Q: What does r²SCAN+rVV10 give for C14H10Cl4 (P21, monoclinic)?
A: The elastic constant (C11) is 15.3 GPa, the elastic constant (C12) is 10.7 GPa, the elastic constant (C13) is 7.3 GPa, the elastic constant (C22) is 15.4 GPa, the elastic constant (C23) is 7.1 GPa and the elastic constant (C33) is 16.1 GPa.

Q: What does r2SCAN give for Mg3NiIn (C2/m, monoclinic)?
A: The plasma frequency is 4.84 eV, the rms Fermi velocity is 7.58 ×10⁵ m/s, the resistivity times mean free path is 16.7 ×10⁻¹⁶ Ω m², the lowest plasma frequency is 4.32 eV, the highest plasma frequency is 5.40 eV and the resistivity times mean free path along best axis is 13.9 ×10⁻¹⁶ Ω m².

Q: What does r2SCAN give for Pd2PtZn5 (I4/mmm)?
A: The shear modulus is 48.3 GPa, the Young's modulus is 131 GPa, the Poisson ratio is 0.36, the density is 10.9 g/cm³, the hydrostatic bulk modulus is 151 GPa and the universal anisotropy index is 1.2.

Q: What does r²SCAN+U give for K3Fe(SO4)3 (R-3, rhombohedral)?
A: The electrons per atom (filled shells, K 3p) is 6.0, the band centre from the valence band top (filled shells, K 3p) is -10.97 eV, the electrons per atom (filled shells, Fe 3d) is 5.6, the band centre from the valence band top (filled shells, Fe 3d) is -5.86 eV, the electrons per atom (filled shells, S 3p) is 1.2 and the band centre from the valence band top (filled shells, S 3p) is -5.94 eV.

Task: estimate the r²SCAN+rVV10 shifted to the HSE06 gap result for Bi3GaSe6 (Cmc21, orthorhombic).
Answer: refractive index at long wavelengths 3.72, electronic permittivity 13.9, refractive index at 589 nm 5.13, birefringence at long wavelengths 0.184, birefringence at 589 nm 0.456 and onset of direct absorption at 1 per μm 1.80 eV

Task: estimate the r2SCAN result for ordered Mg0.75Cd0.25O (Cmmm, orthorhombic).
Answer: formation energy -2.5 eV per atom

Task: estimate the r2SCAN result for Na6Zn(SO4)4·2H2O (P-1, triclinic).
Answer: elastic constant (C44) 27.3 GPa, elastic constant (C55) 23.3 GPa, elastic constant (C66) 19.1 GPa, elastic constant (C14) 6.8 GPa, elastic constant (C15) 3.0 GPa and elastic constant (C16) 0.8 GPa

Task: estimate the MACE-MPA-0 (machine-learned potential) result for GeS2 (P42/nmc, tetragonal) (remark: doubtful: it includes the strain energy of another functional's geometry).
Answer: energy relative to the I-42d structure 71.30 meV/atom

Task: estimate the GFN1-xTB (tight binding) result for Nb8Cu (I4/mmm, tetragonal) (remark: without LO-TO splitting).
Answer: highest zone-center phonon 181 cm⁻¹

Task: estimate the HSE06 result for SrLaKSSe2 (Cmcm, orthorhombic).
Answer: calculated smallest direct gap 3.187 eV

Task: estimate the r2SCAN result for MgAg9Al2 (P4/mmm, tetragonal).
Answer: plasma frequency 7.57 eV, rms Fermi velocity 11.4 ×10⁵ m/s, resistivity times mean free path 10.2 ×10⁻¹⁶ Ω m², lowest plasma frequency 7.07 eV, highest plasma frequency 7.81 eV and resistivity times mean free path along best axis 9.56 ×10⁻¹⁶ Ω m²

Task: estimate the r2SCAN result for CuRhVS4 (Imma, orthorhombic).
Answer: nearest neighbours (Cu–S) 2.24 Å, nearest neighbours (Rh–S) 2.38 Å and nearest neighbours (V–S) 2.39 Å

Q: What does r²SCAN+rVV10 give for K2MgI2Br2 (C2/m, monoclinic)?
A: The mean Bader charge (K) is 0.84 e, the mean Bader charge (Mg) is 1.70 e, the mean Bader charge (I) is -0.84 e and the mean Bader charge (Br) is -0.85 e.

Q: What does HSE06 give for Ag2MoO4 (Fd-3m)?
A: The calculated band gap is 3.6 eV.
Measurements on Ag2MoO4 (Fd-3m) find an optical gap of 3.38 eV (the highest of five samples, the lowest being 3.30 eV, at an unstated temperature, by diffuse reflectance, on a powder).

Task: estimate the r²SCAN shifted to the HSE06 gap result for Ta2NbO7F (Cmmm, orthorhombic).
Answer: refractive index at long wavelengths 2.21, electronic permittivity 4.90, refractive index at 589 nm 2.30, birefringence at long wavelengths 0.382, birefringence at 589 nm 0.455 and Abbe number 20

Q: What does r2SCAN give for Na2AuBr (Fm-3m) (remark: without LO-TO splitting)?
A: The highest zone-center phonon is 139 cm⁻¹.

Q: What does r²SCAN+U give for MgTi3V5O16 (P1)?
A: The Curie temperature is 68 K, the mean field temperature is 180 K, the Curie Weiss temperature is 146 K, the magnon bandwidth is 138 meV, the spin wave stiffness is 53 meV Å² and the exchange stiffness is 0.54 pJ/m.

Q: What does LDA give for BaRuP (P4/nmm, tetragonal) (in the unit cell of SrRuP)?
A: The density of states within about 0.2 eV of the Fermi level is 0.736 states/eV per atom.

Q: What does r²SCAN+rVV10 give for LiSnI4 (C2/m, monoclinic)?
A: The formation energy is -0.7 eV per atom.

Task: estimate the r2SCAN result for V3Pd4 (P6/mmm, hexagonal).
Answer: interband ε2 (0.5 eV) 83, interband ε2 (0.75 eV) 50, interband ε2 (1 eV) 46, interband ε2 (1.25 eV) 36, interband ε2 (1.5 eV) 40 and interband ε2 (2 eV) 25

Q: What does r²SCAN+rVV10 give for NiRu3Ga4 (Im-3m, cubic)?
A: The magnetic moment is 0.0 μB per atom.

Task: estimate the r2SCAN result for Ca2MnPt3 (R-3m, rhombohedral).
Answer: formation energy -0.9 eV per atom

Task: estimate the r²SCAN+rVV10 result for C28H24O4 (P-1).
Answer: hole mass (at 18° from the normal to the bc plane) 8.9 m_e and hole mass (at 16° from b) 12 m_e

Task: estimate the r2SCAN result for Zn2W3O8 (P63mc, hexagonal).
Answer: magnetic moment 0.0 μB per atom